First-principles data

r2SCAN+rVV10 predicts that monoclinic RbPb2PuBr8 [#10] has a formation energy per atom of -1.5 eV atom⁻¹.
DFT (r2SCAN) predicts that Pd4PtBi2 [C2/m] has an interband contribution to ε2 at 0.5 eV of 83, an interband contribution to ε2 at 0.75 eV of 63, an interband contribution to ε2 at 1 eV of 44, an interband contribution to ε2 at 1.25 eV of 31, an interband contribution to ε2 at 1.5 eV of 24 and an interband contribution to ε2 at 2 eV of 20.
DFT (r2SCAN) gives orthorhombic WNi2Si3 [#26] (+0.75% equibiaxial strain in (100)) a DOS within ~0.4 eV of EF of 0.246 states/eV per atom, a strain energy of 1.241 meV atom⁻¹ and a ⟨σ∥⟩ (tension positive) of 2.026 GPa.
DFT (r2SCAN) gives tetragonal Zn2GeSiAs4 [#121] (T = 600 K) a lattice heat conductivity of 10 W/mK, an isotopically pure lattice thermal conductivity of 10 W/mK, a phonon thermal conductivity κph in grains of size 100 nm of 5.2 W/mK, a phonon thermal diffusivity of 5.5 mm²/s, an isochoric volumetric heat capacity of 1.85 MJ/(m³ K) and a heat-capacity-weighted anharmonic phonon linewidth as a percentage of frequency of 1.5.
DFT (r2SCAN) predicts that orthorhombic Sr2ZnO3 [#71] has an avg. Bader vol. (Sr) of 16.4 Å^3, an avg. Bader vol. (Zn) of 12.2 Å^3 and an avg. Bader vol. (O) of 14.8 Å^3.
PET-OMat-S (machine-learned potential) gives orthorhombic HgZn3SeTe3 [#25] a formation energy per atom of -0.4 eV atom⁻¹.
r2SCAN + spin-orbit coupling gives tetragonal Cs2HgSBr6 [#139] a VB spin splitting of 0.00 meV, a valence-band spin-splitting strength αv of 0.00 eV Å, a CB spin splitting of 0.00 meV and a coefficient α of the linear-in-k spin splitting in the conduction band of 0.00 eV Å.
DFT (r2SCAN) gives monoclinic CsAlO2 [#15] an atomic volume of 20 Å³ per atom. Experiment gives CsAlO2 (Fd-3m) a volume of 16.60 Å³/atom (diffraction).
DFT (r2SCAN) predicts that orthorhombic Ti3AlO (010) [#63] (terminated by a half layer of O, with Ti beneath) has a direction-averaged surface stress (tensile positive) of 0.3 N/m.
r2SCAN with independent particles and PBE0's gap, at 266 nm predicts that cubic Ra2LuTaO6 [#225] (gap: own, wavelength: 266, thickness: 500) has a sub-direct-gap refractive index n(266 nm) of 2.18 and a Δn at 266 nm (for hν < direct Eg) of 0.000.
r2SCAN+rVV10 gives Ba2ZnS3 [Pnma] (at 600 K) a lattice heat conductivity of 1.1 W/mK, an isotopically pure lattice thermal conductivity of 1.1 W/mK, a phonon thermal conductivity κph in grains of size 100 nm of 0.89 W/mK, a phonon thermal diffusivity of 0.68 mm²/s, an isochoric volumetric heat capacity of 1.55 MJ/(m³ K) and a heat-capacity-weighted anharmonic phonon linewidth as a percentage of frequency of 4.9.
DFT-LDA predicts that Mn4N [Pm-3m] (+1.6% uniaxial strain along [111]) has a magnetic moment per atom of 0.3 Bohr magnetons per atom. Measurements on unstrained Mn4N (fcc, Pm-3m) find a saturation moment per atom of 0.228 μB.
r2SCAN+rVV10 gives orthorhombic Sr4Bi2S [#64] a K/μ of 1.83, a longitudinal elastic wave velocity (vl) of 3.38 km/s, a shear sound velocity of 1.90 km/s, a Debye velocity of 2.12 km/s, a θD of 188 K and an amorphous limit of the lattice thermal conductivity of 0.36 W/mK.
hybrid DFT (HSE06) predicts that Au2MnF6 [C2/m] has a magnetic moment per atom of 0.3 Bohr magnetons per atom.
HISS predicts that tetragonal La2Rh4NiPdB2 [#139] (+3% uniaxial deformation along [001]) (remark: without LO-TO splitting) has a top zone-centre optical mode of 609 1/cm.
r2SCAN+rVV10 gives orthorhombic SrCuScTe2Se [#63] an elastic shear modulus of 32.2 GPa, a Young's modulus (Y) of 80.4 GPa, a negative ratio of transverse to axial strain of 0.25, a D_calc of 5.75 g cm⁻³, a bulk modulus of 52.9 GPa and a Ranganathan–Ostoja-Starzewski anisotropy index of 0.19.
r2SCAN+U gives monoclinic Sr2CoRuO6 [#12] (T = 600 K) an upper cut-off frequency enclosing 50% of the integrated spectral thermal conductivity κ(ω) for 100 nm grains of 107 1/cm and an upper cut-off frequency enclosing 90% of the integrated spectral thermal conductivity κ(ω) for 100 nm grains of 318 1/cm.
DFT (r2SCAN) predicts that rhombohedral BaPtZn2 [#160] has a 400–700 nm absorption cross section per volume of a sphere in water in the small-particle limit of 29 μm²/μm³ and a 700–1350 nm absorption cross section per volume of a sphere in water in the small-particle limit of 7.2 μm²/μm³.
r2SCAN+rVV10 gives Ba4PbTeBr2 [P2/m] an avg. Bader vol. (Ba) of 31.7 Å^3, an avg. Bader vol. (Pb) of 61.2 Å^3, an avg. Bader vol. (Te) of 56.0 Å^3 and an avg. Bader vol. (Br) of 43.9 Å^3.
r2SCAN + spin-orbit coupling predicts that orthorhombic Y2MnC2 [#62] has an orbital magnetic moment of manganese with spins along the b axis of -0.004 μ_B.
DFT (r2SCAN) predicts that AgCuAl2S4 [I-42m] has a DOS-weighted average of E − E_VBM over occupied S 3p states of -3.98 eV.
r2SCAN+rVV10 gives monoclinic CsCrSnSe4 [#6] a Sn 5p orbital occupancy per atom of 2.1, a Se 4p orbital occupancy per atom of 4.7 and a DOS-weighted average of E − E_VBM over occupied Se 4p states of -2.09 eV.
r2SCAN with HSE06 band edges predicts that O vacancy in Ba2LaTaO6 [C2/m] (site 8j at 0.04 0.27 0.31) (remark: further charges may be stable) has a no. of unpaired e⁻ (charge +2) of 0.00, a no. of unpaired e⁻ (charge +1) of 1 and a no. of unpaired e⁻ (charge 0) of 0.00.
DFT (r2SCAN) predicts that tetragonal AuSc5Se4 [#87] has an elastic constant C11 of 163 GPa, an elastic constant C12 of 48.8 GPa, an elastic constant C13 of 31.0 GPa, an elastic constant C33 of 198 GPa, an elastic constant C44 of 35.0 GPa and an elastic constant C66 of 47.6 GPa.
DFT (r2SCAN) predicts that monoclinic Sc4Nb2In3C3 [#15] has an In 5p orbital occupancy per atom of 2.3, an occupied In 5p band centre relative to EF of -2.32 eV, a C 2p orbital occupancy per atom of 3.3 and an occupied C 2p band centre relative to EF of -3.09 eV.
r2SCAN+rVV10 predicts that rhombohedral C30H25BBr3N6Tl [#146] has a Tl 6s orbital occupancy per atom of 1.9, a DOS-weighted average of E − E_VBM over occupied Tl 6s states of -3.07 eV, a Tl 6p orbital occupancy per atom of 0.7, a DOS-weighted average of E − E_VBM over occupied Tl 6p states of -2.06 eV, a B 2p orbital occupancy per atom of 1.8 and a DOS-weighted average of E − E_VBM over occupied B 2p states of -4.78 eV.
hybrid DFT (HSE06) gives tetragonal B2CTe [#122] a theoretical E_gap of 0.9 eV.
DFT (r2SCAN) gives orthorhombic Ba3Pd4In4 [#71] an elastic constant C44 of 14.4 GPa, an elastic constant C55 of 10.8 GPa and an elastic constant C66 of 45.4 GPa.
DFT (PBEsol) predicts that tetragonal YCr2Si2 [#139] has a DOS within ~0.2 eV of EF of 0.436 states/eV per atom and a maximum atom-resolved spin moment of 1.744 μ_B.
DFT (r2SCAN) gives monoclinic Sr2Al2GeO7 [#4] (T = 300 K) a median mean free path of heat-carrying phonons of 61 nm, a median group speed of heat-conducting phonon modes of 3.2 km/s and a median τph (heat carriers) of 18 ps.
the study of a defect in HSE06 (with r2SCAN's lattice and size correction) predicts that F on O's site in SrMo2O4(AsO4)2 [P21/c] has a HSE06 acceptor ionisation energy of the defect, measured from the top of the valence band of 4.40 eV, a min(ET − EV, EC − ET) for the deepest defect level in HSE06 of 1.78 eV and a HSE06 depth of the F donor level below the CBM of 1.78 eV.
PET-OMat-S (machine-learned potential) predicts that Cd5S3Te2 [Imm2] has an atomic volume of 30 Å³ per atom.